Computed values

Q: What does r2SCAN give for Y2Mn2O3Se2 in I4/mmm?
A: The volume per atom is 17 A^3/atom.

Q: What does MACE-MPA-0 (machine-learned potential) give for Y6Si3Te2S in C2/m, #12?
A: The volume per atom is 26 A^3/atom.

Task: estimate the r2SCAN result for ordered Mg0.5Zn0.5Mn2S4 in C2/m, #12.
Answer: volume per atom 19 A^3/atom

Q: What does r²SCAN+D3(BJ) give for LaCu3O4 in Pm-3n, #223?
A: The volume per atom is 12 A^3/atom.

Q: What does r2SCAN give for ZnScNpO6 in P-31c?
A: The volume per atom is 12 A^3/atom.

Task: estimate the r²SCAN+rVV10 result for ErOBr in P4/nmm, #129.
Answer: volume per atom 20 A^3/atom

Task: estimate the r²SCAN+SOC result for In3Ga3PAs5 in Pmm2, #25.
Answer: volume per atom 25 A^3/atom

Q: What does r2SCAN give for LaMn2As2 in I4/mmm, #139?
A: The volume per atom is 20 A^3/atom.

Q: What does r²SCAN+SOC give for Rh3Ni3Ru2Al8 in P4/mmm (+0.5% biaxial strain in the (001) plane)?
A: The volume per atom is 13 A^3/atom.

Task: estimate the MACE-MPA-0 (machine-learned potential) result for Ba4ZrTa3O12 in R-3m, #166.
Answer: volume per atom 15 A^3/atom

Task: estimate the r2SCAN result for Ta2MoFe in P4/mmm, #123.
Answer: volume per atom 16 A^3/atom

Q: What does r2SCAN give for YGa in Cmcm (-1% uniaxial strain along [100])?
A: The volume per atom is 24 A^3/atom.
In experiments on unstrained YGa (Cmcm), the volume is 23.79 Å³/atom (diffraction).

Q: What does r2SCAN give for Rb2K3TlF6 in C2/m?
A: The volume per atom is 20 A^3/atom.

Task: estimate the WC result for FeRuN4 in P2/m, #10 (superlattice period 1 + 1).
Answer: volume per atom 8 A^3/atom

Task: estimate the PBEsol result for K2HgSe2 in C2/m, #12.
Answer: volume per atom 37 A^3/atom

Q: What does r²SCAN+U give for Ba2MgFeO6 in Fm-3m?
A: The volume per atom is 13 A^3/atom.

Task: estimate the r2SCAN result for La3B2N4 in Immm, #71.
Answer: volume per atom 14 A^3/atom

Task: estimate the PBEsol result for MgAl2O4 spinel in Fd-3m, #227 (uniaxial strain ∥ [110]: +0.8%).
Answer: volume per atom 10 A^3/atom
Measurements on unstrained MgAl2O4 (Fd-3m) find a volume of 9.45 Å³/atom (diffraction).

Task: estimate the vdW-DF3-opt2 result for Ga4SnSe7 in Pc.
Answer: volume per atom 27 A^3/atom
Experiment gives Ga4SnSe7 (Pc) a volume of 26.25 Å³/atom (293 K, diffraction).

Q: What does r2SCAN give for Ba5Sb4 in Cmce, #64?
A: The volume per atom is 42 A^3/atom.

Q: What does r²SCAN+U give for FeRh2O4 in I4_1/amd, #141?
A: The volume per atom is 11 A^3/atom.

Q: What does PET-MAD-S 1.6 (machine-learned potential) give for In2GaPAs2 in I-4m2, #119?
A: The volume per atom is 26 A^3/atom.

Task: estimate the HSE06 result for Rb3K3TeS2Se3 in R3, #146 (uniaxial strain ∥ [1-100]: -1.5%).
Answer: volume per atom 38 A^3/atom

Q: What does r²SCAN+U+rVV10 give for K2LiCrBr6 in P-3m1, #164?
A: The volume per atom is 28 A^3/atom.